Calculated properties

We ran r2SCAN meta-GGA on alpha-WB (I41/amd) and found that its density is 15.58 g/cm^3, its formation energy with respect to competing phases is -59 meV/atom and its density of states at the Fermi energy is 0.29 per eV per atom. Experimentally, it has a density of 15.2 g/cm³ (298 K).

We ran r2SCAN meta-GGA on ScAs2P3 (#11) and found that its density is 3.98 g/cm^3 and its atomization energy per atom is 3.81 eV/atom.

When chalcopyrite-type zinc tin phosphide is calculated with r2SCAN meta-GGA, the density is 4.52 g/cm^3 and the atomization energy per atom is 3.15 eV/atom. In the lab, ZnSnP2 (I-42d) shows a density of 4.53 g/cm³ (chalcopyrite, from lattice constants).

We ran DFT (PBE) on K3As7 (#160) and found that its density is 2.96 g/cm^3 and its atomization energy per atom is 2.67 eV/atom.

When CaAc2PtGe2 (Pnma) (no spin) is calculated with r2SCAN meta-GGA, the density is 8.14 g/cm^3 and the atomization energy per atom is 4.68 eV/atom.

When PuNi (#227) is calculated with r2SCAN meta-GGA, the density is 16.43 g/cm^3, the atomization energy per atom is 4.13 eV/atom and the density of states at the Fermi energy is 1.39 per eV per atom. Experimentally, PuNi (TlI type, Cmcm) has a density of 12.9 g/cm³ (X-ray).

We ran DFT (PBE) on LuOs3B2 (P6/mmm) and found that its density is 15.96 g/cm^3, its formation energy with respect to competing phases is 92 meV/atom, its atomization energy per atom is 7.30 eV/atom and its density of states at the Fermi energy is 0.46 per eV per atom.

When TiMoAs2 (P21/m) is calculated with r2SCAN meta-GGA, the density is 7.27 g/cm^3, the formation energy with respect to competing phases is 39 meV/atom, the atomization energy per atom is 4.66 eV/atom and the density of states at the Fermi energy is 0.31 per eV per atom.

When LiBaCl3 (#221) is calculated with r2SCAN+rVV10, the density is 3.70 g/cm^3, the formation energy with respect to competing phases is 45 meV/atom and the atomization energy per atom is 4.18 eV/atom.

We ran r2SCAN meta-GGA on Ba2Cr3NiAs4 (#12) and found that its density is 5.97 g/cm^3, its atomization energy per atom is 3.79 eV/atom and its density of states at the Fermi energy is 0.58 per eV per atom.

We ran r2SCAN meta-GGA on NaTl-type LiIn and found that its density is 5.08 g/cm^3, its atomization energy per atom is 2.35 eV/atom and its density of states at the Fermi energy is 0.16 per eV per atom. Experiment gives it a density of 5.158 g/cm³ (single crystal, 293 K).

We ran r2SCAN meta-GGA on Na2CaSe2 (Pbcn) and found that its density is 2.83 g/cm^3 and its atomization energy per atom is 3.41 eV/atom.

We ran r2SCAN meta-GGA on double perovskite Cs2NaFeCl6 (Fm-3m) and found that its density is 3.33 g/cm^3, its formation energy with respect to competing phases is -5 meV/atom and its atomization energy per atom is 3.34 eV/atom.

We ran r2SCAN meta-GGA on Sn12As2P7 (#164) and found that its density is 5.96 g/cm^3, its atomization energy per atom is 3.28 eV/atom and its density of states at the Fermi energy is 0.23 per eV per atom.

We ran DFT (PBEsol) on TiWRuAl (#216) and found that its density is 10.10 g/cm^3, its mean distance to the closest neighbouring atom is 2.678 Å, its lattice parameter along the a axis is 6.185 Å and its mean Ru-site bond distance (CN = 8) is 2.678 Å.

We ran r2SCAN meta-GGA on Na2TiO2 (#164) and found that its density is 3.00 g/cm^3, its atomization energy per atom is 4.58 eV/atom and its density of states at the Fermi energy is 0.336 per eV per atom.

We ran r2SCAN+rVV10 on SrRuN (#131) and found that its density is 6.18 g/cm^3, its formation energy with respect to competing phases is 166 meV/atom, its atomization energy per atom is 4.90 eV/atom and its density of states at the Fermi energy is 0.54 per eV per atom.

When V3Ni3BeSi2 (#189) is calculated with r2SCAN meta-GGA, the density is 6.27 g/cm^3, the formation energy with respect to competing phases is 88 meV/atom, the atomization energy per atom is 5.02 eV/atom and the density of states at the Fermi energy is 0.65 per eV per atom.

When PaSi3 (#225) (non-spin-polarized) is calculated with r2SCAN meta-GGA, the density is 7.48 g/cm^3, the atomization energy per atom is 5.42 eV/atom and the density of states at the Fermi energy is 0.632 per eV per atom.

We ran DFT (PBEsol) on B2 TiRu and found that its density is 8.751 g/cm^3, its mean distance to the closest neighbouring atom is 2.638 Å, its lattice parameter along the a axis is 3.046 Å and its mean Ru-site bond distance (CN = 8) is 2.638 Å. Experiment gives TiRu (Pm-3m) a = 3.06 Å.

When cobalt pyroarsenate (Co2As2O7) (#12) is calculated with r2SCAN+U, the density is 5.55 g/cm^3.

We ran DFT (PBE) on rubidium nickel chloride (RbNiCl3) (#194) and found that its density is 3.20 g/cm^3, its formation energy with respect to competing phases is -29 meV/atom and its atomization energy per atom is 3.19 eV/atom.

When Li2RhGa2 (#166) is calculated with r2SCAN meta-GGA, the density is 6.13 g/cm^3, the atomization energy per atom is 3.40 eV/atom and the density of states at the Fermi energy is 0.34 per eV per atom.

When AlGeTe3 (P-1) is calculated with r2SCAN+D4, the density is 4.84 g/cm^3 and the formation energy with respect to competing phases is 96 meV/atom.

We ran r2SCAN meta-GGA on Li5SmPb2 (#141) and found that its density is 6.18 g/cm^3 and its density of states at the Fermi energy is 0.059 per eV per atom.

When ReMnGe3 (#30) is calculated with r2SCAN meta-GGA, the density is 9.85 g/cm^3, the formation energy with respect to competing phases is 108 meV/atom, the atomization energy per atom is 4.44 eV/atom and the density of states at the Fermi energy is 0.22 per eV per atom.

We ran r2SCAN meta-GGA on Ba3SrSn3Si (#31) and found that its density is 5.02 g/cm^3, its formation energy with respect to competing phases is 54 meV/atom, its atomization energy per atom is 3.51 eV/atom and its density of states at the Fermi energy is 0.24 per eV per atom.

When HfPtCu (P4/nmm) is calculated with r2SCAN meta-GGA, the density is 14.60 g/cm^3, the formation energy with respect to competing phases is 76 meV/atom, the atomization energy per atom is 6.06 eV/atom and the density of states at the Fermi energy is 0.48 per eV per atom.

We ran DFT (PBE) on rock-salt rubidium bromide (#225) and found that its density is 3.18 g/cm^3, its formation energy with respect to competing phases is -1137 meV/atom and its atomization energy per atom is 2.85 eV/atom. Measurements on RbBr (Fm-3m) find a density of 3.35 g/cm³ (face-centred cubic) and a cohesive energy of 584 kJ/mol, or 3.03 eV per atom (heats of formation).

When potassium germanium bromide (KGeBr3) (#11) is calculated with r2SCAN meta-GGA, the density is 3.43 g/cm^3 and the atomization energy per atom is 2.92 eV/atom.

We ran DFT (PBE) on Ca2Pd9B5 (#156) and found that its density is 7.41 g/cm^3, its formation energy with respect to competing phases is 107 meV/atom, its atomization energy per atom is 4.64 eV/atom and its density of states at the Fermi energy is 0.50 per eV per atom.

We ran DFT (PBE) on PdNb2S5 (#12) and found that its density is 4.82 g/cm^3, its formation energy with respect to competing phases is 5 meV/atom, its atomization energy per atom is 5.03 eV/atom and its density of states at the Fermi energy is 0.30 per eV per atom.